First-principles data

## Ta2Ag3K3Se8 [C2/c]
r2SCAN+rVV10 results
heat of formation: -0.90 eV per atom

## CaLaIr [Pnma], 193Ir Mössbauer spectrum
r²SCAN results
iridium isomer shift referenced to metallic iridium: 2.50 mm/s

## Al2In3Sb3P2 [C2/m]
GGA-PBEsol results
heat of formation: -0.06 eV per atom

## Hf2PTe2 [R-3m], on the lattice of Hf2PSe2
r2SCAN+D3(BJ) results
minimum optical phonon frequency ω_min at the Γ point (imaginary modes negative): 82.25 cm⁻¹

## CdCu2SiTe2Se2 [Fmm2]
r2SCAN+rVV10 results
average volume per atom: 24.8 Å³/atom

## LaGeBO5 [P31], La vacancy
DD-RSH-CAM results
remark: further charges may be stable
charge-state transition level (0/+) referenced to the VBM: 2.58 eV
charge-state transition level (0/+) under the CBM: 5.35 eV
charge-state transition level (-/0) referenced to the VBM: 2.82 eV
charge-state transition level (-/0) under the CBM: 5.11 eV
charge-state transition level (3-/-) referenced to the VBM: 3.23 eV
charge-state transition level (3-/-) under the CBM: 4.70 eV

## Cs2LuGaO4 [Cc]
r²SCAN results
average volume per atom: 21.3 Å³/atom

## SnAlAu6 [C2/m]
r²SCAN results
density of electronic states at ε_F: 0.26 per eV per atom

## IrZrCa [P4/nmm]
r²SCAN results
remark: metallic, and in good metals electrons carry most of the heat
bulk modulus divided by modulus of rigidity: 4.87
longitudinal wave velocity: 3.60 km s⁻¹
shear sound velocity: 1.45 km s⁻¹
mean sound velocity v_m: 1.64 km s⁻¹
Debye characteristic temperature: 168 K
minimal lattice thermal conductivity (k_min): 0.43 W m⁻¹ K⁻¹

## CuAu-I ordered GaInAs2, Si–H defect pair (Si_In–H_i), ordered alloy
r²SCAN results
complex binding energy (Si_In^{+} + H_i^{+} ⇌ (Si_In-H_i)^{2+}, positive means attraction): -0.17 eV

## Cs2GeI2Br2 [I4/mmm]
HSE results
computed lowest direct bandgap: 1.76 eV
computed fundamental gap including spin–orbit effects: 1.67 eV
computed lowest direct energy gap with spin–orbit effects: 1.67 eV

## Al3BiTe2 [I4/mmm]
GGA-PBEsol results
density of states within about 0.4 eV of the Fermi energy: 0.332 states/eV per atom

## TiNa3F7 [Cm]
HSE results
computed lowest direct bandgap: 6.20 eV
computed fundamental gap including spin–orbit effects: 6.20 eV

## Am4Cr3MgO12 [P-1]
r2SCAN+U results
magnetization M: 1.30 μB/atom

## chalcopyrite ZnGeP2 [I-42d], +1% uniaxial strain along [110]
PET-OMAD-S (machine-learned potential) results
average volume per atom: 19.8 Å³/atom
observed: unstrained ZnGeP2 (I-42d): volume = 20.05 Å³/atom (diffraction)

## RhNi2Mg2O6 [C2/m]
r2SCAN+U results
bulk resistivity times mean free path along the axis where the product is largest: 60.5 ×10⁻¹⁶ Ω m²
degree of transport spin polarisation: 100 %